{"compound": "RhSn–α-Ga2O3(11-20) interface", "method": "r2SCAN", "energy per unit interface area [J m⁻²]": 1.31}
{"compound": "tetragonal FePt2Cd intermetallic", "space_group": "P4/mmm", "method": "optB88-vdW", "cell volume per atom [Å3/atom]": 15.8}
{"compound": "orthorhombic LaPS", "space_group": "Pnma", "system": "+3% strain along [100], no Poisson relaxation", "method": "HSE06", "mean nearest-neighbor separation [angstrom]": 2.661, "minimum distance from S to its nearest neighbors [angstrom]": 2.877, "largest S–ligand distance in the first coordination shell [angstrom]": 3.080}
{"compound": "cubic Cs2B12H12", "space_group": "Fm-3", "system": "negative charge carriers (e⁻)", "method": "r²SCAN + SOC", "peak relaxation-time-normalized power factor at room temperature [×10¹⁰ W/(m K² s)]": 3.1, "peak relaxation-time-normalized power factor at 600 K [×10¹⁰ W/(m K² s)]": 8.4, "peak relaxation-time-normalized power factor at 900 K [×10¹⁰ W/(m K² s)]": 14}
{"compound": "orthorhombic PdPt14Cu intermetallic", "space_group": "Amm2", "method": "r2SCAN", "electric field gradient Vzz at Pd [×10²¹ V/m²]": 1.26, "size of the Pd NMR quadrupolar coupling CQ [MHz]": 20.2, "Pd NQR frequency ν_NQR (highest line) [MHz]": 6.03, "electric field gradient Vzz at Cu [×10²¹ V/m²]": 0.73, "EFG asymmetry parameter η at the Cu site": 0.06}
{"compound": "Ni3P(100) (I-4) deposited on InTe(100) (Fm-3m)", "method": "r²SCAN+rVV10", "work of separation [J m⁻²]": 1.78, "shortest interatomic distance across the interface [angstrom]": 2.51, "Φ(Ni3P) − Φ(InTe) [eV]": 0.354}
{"compound": "trigonal BaP2O6", "space_group": "P-31m", "method": "r2SCAN", "cell volume per atom [Å3/atom]": 11.8, "measured": "BaP2O6 (P212121): volume = 14.08 Å³/atom (diffraction)"}
{"compound": "triclinic C12H16Cl2N2Si", "space_group": "P-1", "method": "r²SCAN+rVV10", "C 2p electron count per atom (filled states)": 2.9, "DOS-weighted average of E − E_VBM over occupied C 2p states [eV]": -4.43, "Cl 3p electron count per atom (filled states)": 5.6, "DOS-weighted average of E − E_VBM over occupied Cl 3p states [eV]": -0.93}